Simulation summary

We ran r²SCAN on CaB2O4 [P2_1/c, monoclinic] and found that its volume is 9.0 Å³ per atom. In experiments on CaB2O4 (Pccn), the volume is 10.35 Å³/atom (diffraction). We ran an estimate of Ce³⁺'s light (r2SCAN+U ΔSCF and a learned potential's force constants) on Li2SrSiO4 [Ama2] and found that its estimated Stokes shift of Ce³⁺ is 0.29 eV and its estimated width of each of Ce³⁺'s two emission bands at 300 K is 228 meV. When YBCO-124 (Ba2YCu4O8) is calculated with revPBE, the net moment is 0.00 μB per atom. We ran r2SCAN+rVV10 on the (40-1) surface of Bi2OS2 [C2/m] (ending in half a plane of Bi over S (out of OS), O (out of OS), half a plane of Bi and S) and found that its surface energy is 0.42 J/m².